Values from experiment

## Cr3Si (A15, Pm-3n, Z = 2)
Experimental results
unit cell volume: 94.57 Å³

## RbAuBr3 (C2/m, Z = 4, diffraction)
Experimental results
unit cell volume: 678.5 Å³

## AgH2C2N3 (P-1, Z = 8, 293 K, diffraction)
Experimental results
unit cell volume: 782.4 Å³

## SbTi3 (A15, Pm-3n, Z = 2)
Experimental results
unit cell volume: 142 Å³

## Ni3Pt (cP4, Pm-3m, 4 atoms per cell)
Experimental results
unit cell volume: 49.43 Å³

## Ca3Sc2Ge3O12 (garnet, Ia-3d, 160 atoms per cell)
Experimental results
unit cell volume: 1955 Å³

## Sb2Os (Pnnm, Z = 2, diffraction)
Experimental results
unit cell volume: 127.6 Å³

## C9H14ClNO4 (P-1, 58 atoms per cell, 293 K, diffraction)
Experimental results
unit cell volume: 546.9 Å³

## Ba3NaSi23 (Pm-3n, Z = 2, diffraction)
Experimental results
unit cell volume: 1085 Å³

## YB2Ru3 (P6/mmm, 6 atoms per cell, diffraction)
Experimental results
unit cell volume: 78.78 Å³

## Ba2MgOsO6 (Fm-3m, 40 atoms per cell, powder, 295 K, X-ray diffraction)
Experimental results
unit cell volume: 526.7 Å³

## Lu2Ru2O7 (Fd-3m, 88 atoms per cell, neutron diffraction)
Experimental results
unit cell volume: 1023 Å³

## FeGa3 (P42/mnm, Z = 4, 1.5 K, neutron powder diffraction)
Experimental results
unit cell volume: 255.9 Å³

## YCuMo2O8 (Pbca, 96 atoms per cell, diffraction)
Experimental results
unit cell volume: 1432 Å³

## NiCo2O4 (spinel, Fd-3m, 56 atoms per cell)
Experimental results
unit cell volume: 535.6 Å³

## RbCeS2 (R-3m, hexagonal axes, 12 atoms per cell)
Experimental results
unit cell volume: 357.3 Å³

## Ca10(AsO4)6F2 (apatite, P63/m, Z = 1)
Experimental results
unit cell volume: 561.4 Å³

## PaC (Fm-3m, Z = 4)
Experimental results
unit cell volume: 129.3 Å³

## C7H7ClN2S (P-1, 36 atoms per cell, 100 K, diffraction)
Experimental results
unit cell volume: 414.3 Å³

## GdCdPd (P-62m, 9 atoms per cell, X-ray diffraction)
Experimental results
unit cell volume: 195 Å³

## Sb2Te3 (trigonal, quintuple-layer structure, R-3m, hexagonal axes, 15 atoms per cell)
Experimental results
unit cell volume: 479.6 Å³

## LiB3O5 (Pna21, Z = 4, 148 K, diffraction)
Experimental results
unit cell volume: 324.8 Å³

## Nb9As7Pd (P-6, Z = 3, 295 K, diffraction)
Experimental results
unit cell volume: 858.9 Å³

## LiSrNiF6 (LiCaAlF6 type, P-31c, Z = 2)
Experimental results
unit cell volume: 235.1 Å³

## Y2TeO6 (P212121, Z = 4, 293 K, diffraction)
Experimental results
unit cell volume: 470.7 Å³

## RuAs (orthorhombic Pnma, metallic phase, Pnma, 8 atoms per cell, single crystal, 293 K, Pnma setting, single-crystal X-ray diffraction)
Experimental results
unit cell volume: 120.5 Å³

## NaFe2Mo3O12 (P-1, Z = 2, 293 K, diffraction)
Experimental results
unit cell volume: 517.3 Å³

## La3InN (Pm-3m, 5 atoms per cell)
Experimental results
unit cell volume: 134.8 Å³

## Ta2FeO6 (P42/mnm, 18 atoms per cell, diffraction)
Experimental results
unit cell volume: 208.4 Å³

## UGePt (Imm2, Z = 4, diffraction)
Experimental results
unit cell volume: 232.3 Å³

## Rb3Mn2Cl7 (I4/mmm, Z = 2, diffraction)
Experimental results
unit cell volume: 666.6 Å³

## LiCoPO4 (olivine, Pnma, 28 atoms per cell, Pnma setting, powder XRD)
Experimental results
unit cell volume: 284.3 Å³